First-principles data

crystal, space group, theory, est. first 4f-to-5d transition energy of Ce(III) in absorption [eV]
Y2BaSiO3N2, I4cm, "PBEsol ΔSCF, scaled to measurement", 2.40
GdSiBO5, P2_1/c, "r²SCAN+U ΔSCF, scaled to measurement", 3.67
AlLaSr2O5, Ima2, "r²SCAN+U ΔSCF, scaled to measurement", 2.83
Gd4CaO7, P-1, "r²SCAN+U ΔSCF, scaled to measurement", 2.69
HfMgGdRb3O6, P-6c2, "PBEsol ΔSCF, scaled to measurement", 2.23